First-principles data

KHoP$_4$O$_{12}$ (C2/c, No. 15), at 300 K
functional: r2SCAN
phononic part of the thermal conductivity: 1.3 W m-1 K-1
κ$_L$ (isotopically pure): 1.4 W m-1 K-1
κ$_{lat}$ (grain size 100 nm): 1.2 W m-1 K-1
phonon thermal diffusivity: 0.65 mm²/s
constant-volume heat capacity: 2.07 MJ/(m³ K)
anharmonic linewidth/frequency (heat-capacity-weighted, %): 4.0

Ni$_3$Mo$_2$N$_4$ (R$\bar{3}$m, No. 166)
functional: r2SCAN
maximum local magnetic moment: 1.39 μ_B
saturation magnetization: 0.00 T
absolute spin polarisation at the Fermi level: 0.00 %
energy of the lowest non-ferromagnetic order relative to the ferromagnetic state: -55 meV per magnetic atom

UCoGa (P-62m)
functional: r2SCAN
remark: doubtful
elastic constant C$_{13}$: 100.6 GPa
elastic constant C$_{33}$: 212.5 GPa
elastic constant C$_{44}$: 74.83 GPa
maximum spin magnetic moment on a single atom: 1.827 μ_B
ν$_H$: 0.313
v$_L$ (polycrystal): 3.972 km/s

Dy$_2$Co$_2$Al (Immm, No. 71)
functional: r2SCAN
remark: 4f moments left out
logarithmic derivative of the magnetic moment with respect to volume: 3.49
bulk modulus −V(∂P/∂V): 82.9 GPa

Ba$_3$InO$_4$F (I4/mcm, No. 140)
functional: vdW-DF3-opt2
remark: doubtful
hole effective mass m$_h$* harmonically averaged over directions: 2.364 m_e

ZrNbO$_4$ (C2/c, No. 15)
functional: r2SCAN
modulus of elasticity in shear: 68 GPa
Young's modulus E: 185 GPa

Mn$_4$Ta$_2$O$_9$ (Cc, No. 9)
functional: r2SCAN+U
effective mass of conduction electrons along a direction inclined 22° to the reciprocal lattice vector a*: 4.5 m_e
electron effective mass along the b axis: 4.7 m_e
electron effective mass m$_e$* at 14° to [10$\bar{1}$]: 5.9 m_e

Cs$_2$NaVCl$_6$ (Fm$\bar{3}$m, No. 225), at 300 K
functional: r2SCAN+U+rVV10
frequency ω at which the normalized cumulative κ$_L$ of 100 nm grains reaches 50%: 41 cm^-1
frequency ω at which the normalized cumulative κ$_L$ of 100 nm grains reaches 90%: 194 cm^-1

RbGeB$_3$O$_7$ (Pna2$_1$, No. 33)
functional: r2SCAN
slope of E$_g$ versus pressure: 97.6 meV/GPa
theoretical ∂E$_g$/∂(ln V): -3.01 eV
theoretical logarithmic volume derivative of the minimum direct bandgap: -3.01 eV
bulk modulus −V(∂P/∂V): 30.8 GPa

Rb$_2$Li$_2$BaF$_7$ (I4/mmm, No. 139)
functional: r2SCAN
Curie temperature (Tc): 75 K
MFA critical temperature T$_c$: 110 K
Curie–Weiss temperature: 102 K
spin-wave bandwidth: 743 meV

wolframite-type MgWO$_4$ (P2/c, No. 13)
functional: r2SCAN
remark: without LO-TO splitting
highest-frequency Γ mode without LO–TO splitting: 921 cm^-1
measured: highest zone-centre phonon 917 cm⁻¹ (Raman spectroscopy)

Pr$_5$B$_2$C$_5$ (P4/ncc, No. 130)
functional: r2SCAN
R at λ = 450 nm: 30 %
R at λ = 550 nm: 31 %
R at λ = 633 nm: 33 %
R at λ = 650 nm: 34 %

GeVTe$_6$ (C2/m, No. 12)
functional: r2SCAN+rVV10
modulus of elasticity in shear: 15.7 GPa
Young's modulus E: 39.0 GPa
Poisson ratio: 0.24
mass per unit volume: 6.28 g/cc
bulk modulus −V(∂P/∂V): 22.4 GPa
universal anisotropy index (5G_V/G$_R$ + K$_V$/K$_R$ − 6): 2.1

LiCaP (P$\bar{6}$2m, No. 189)
functional: LAK
ΔH$_f$: -1.14 eV atom⁻¹

Tl$_2$IBr (P4/mmm, No. 123)
functional: r2SCAN shifted to the HSE06 gap+SOC
long-wavelength refractive index: 2.37
optical permittivity ε$_{opt}$: 5.64
index of refraction at 589 nm: 2.63
birefringence in the long-wavelength limit: 0.009
589 nm birefringence: 0.025
E$_{onset}$ (direct absorption, α = 1/μm): 2.33 eV
measured: Tl2IBr (phase not stated): refractive index 2.567 (at 589 nm)

AuGaS$_2$ (Pc, No. 7)
functional: r2SCAN
hull distance: 80 meV/atom
energy of cohesion: 3.51 eV atom⁻¹
mass per unit volume: 6.19 g/cc
formation energy per atom including spin-orbit coupling: -0.459 eV atom⁻¹

ScRh$_2$Sn$_2$ (Pmmn, No. 59)
functional: r2SCAN
Drude plasma frequency: 3.80 eV
√⟨v_F²⟩: 5.95 ×10⁵ m/s
electrical resistivity times electron MFP: 21.7 ×10⁻¹⁶ Ω m²
smallest principal plasma frequency: 2.59 eV
largest intraband plasma frequency: 4.50 eV
ρλ along the most favorable axis: 16.1 ×10⁻¹⁶ Ω m²

Ga2GeO5 (Cmcm), Fe on Ga's site
functional: HSE06
ε(2+/+) − E$_v$: 0.43 eV
E$_c$ − ε(2+/+): 4.12 eV
ε(+/0) − E$_v$: 0.94 eV
E$_c$ − ε(+/0): 3.61 eV
ε(0/-) − E$_v$: 3.71 eV
E$_c$ − ε(0/-): 0.84 eV

Mg$_2$NiRuSb$_2$ (Ibam, No. 72)
functional: r2SCAN
minimum Ni–Sb interatomic distance: 2.63 Å
minimum Ru–Sb interatomic distance: 2.67 Å
minimum Mg–Ru interatomic distance: 2.75 Å

ZrTaSi (I4/mmm, No. 139)
functional: LDA
theoretical band gap: 0.00 eV

AgCuAl$_2$O$_4$ (P$\bar{6}$m2, No. 187), Sr on the Ag site (SrAg), in the growth that favours it most
functional: r2SCAN with HSE06 band edges
remark: further charges may be stable
midgap formation energy: 4.03 eV

Cu2O (Pn-3m), Cl on O's site next to Zn on Cu's site
functional: HSE06
ε(+/0) − E$_v$: 0.47 eV
E$_c$ − ε(+/0): 1.56 eV

BaAg2MnS4 (I222)
functional: r2SCAN
theoretical band gap: 0.00 eV

MgSnSiO$_5$ (C2/c, No. 15)
functional: r2SCAN
V$_{zz}$ at the Mg nucleus: -3.47 ×10²¹ V/m²
quadrupole asymmetry parameter for magnesium: 0.99
magnitude of e²qQ/h at the Mg site: 16.7 MHz
highest ν$_{NQR}$(Mg): 4.42 MHz
V$_{zz}$ at the Sn nucleus: -11.5 ×10²¹ V/m²
quadrupole asymmetry parameter for tin: 0.44